* LaY2LuO6 (Cm, monoclinic): GGA-PBE (remark: doubtful) mh* (harmonic average over directions) 1.134 m0
* HfWC2 (R-3m, rhombohedral): r²SCAN average volume per atom 11 Å^3/atom
* B1 LaP, at 8 GPa: LDA bulk modulus B0 112 GPa; vs experiment: LaP (Fm-3m) at ambient pressure: bulk modulus 67 GPa
* RuBr3 (R-3): r2SCAN+rVV10 average volume per atom 26 Å^3/atom; vs experiment: RuBr3 (P63/mcm): volume 26.69 Å³/atom (293 K, diffraction)
* Pb2SnSe2Te (I4/mmm, tetragonal): LDA shear modulus (VRH average) 29.82 GPa, E_Hill 75.68 GPa, second-order elastic constant C11 93.36 GPa, second-order elastic constant C12 59.89 GPa, second-order elastic constant C13 9.23 GPa, second-order elastic constant C33 148.2 GPa
* Ti5MnSb2 (I4/mcm, tetragonal): r²SCAN average volume per atom 18 Å^3/atom
* Al5GaAs6 (P31m), (10-10) surface, 18.2 Å film: GGA-PBE calculated band gap 1.3 eV
* Cu3O4 (Fm-3m, cubic): r²SCAN E_form -0.5 eV/atom
* RbAuSe (Pmma, orthorhombic): r2SCAN+rVV10 density ρ 6.44 g/cm^3, energy relative to the most stable decomposition products 5 meV/atom, cohesive energy (E_coh) 3.26 eV/atom
* AuAlS2 (I-42d, tetragonal): the Wannier-Mott model (on r2SCAN's masses and permittivity) a_exc (Wannier-Mott) 23.4 Å, exciton binding energy Eb (Wannier–Mott model) 0.046 eV
* BaPd2Bi2 (P21/m): r2SCAN+rVV10 net magnetic moment μ 0.0 μB per atom
* crystal of CuGaSe2 grown at anion share 1, copper share 1 and a temperature of 915 °C, with sodium doping of 10^18.6 per cm³: HSE (33% exact exchange) defect energies with mass action log10 of the compensating charge density in cm⁻³ 17.64, dopant supersaturation 0.121 eV
* BAlN2 (Pmc2_1, orthorhombic): PET-OMat-S (machine-learned potential) isotropic average of the lattice thermal conductivity tensor at 300 K 49.98 W/mK, directionally averaged lattice thermal conductivity at 300 K without isotope scattering 50.73 W/mK
* Na4Ba3SrH12 (Pm): r²SCAN calculated Eg^dir 3.27 eV
* YIr3Si2 (Imma): r²SCAN net magnetic moment μ 0.0 μB per atom
* AgBaErS3 (C2/m, monoclinic): GGA-PBE (remark: 4f moments left out) net magnetic moment μ 0.0 μB per atom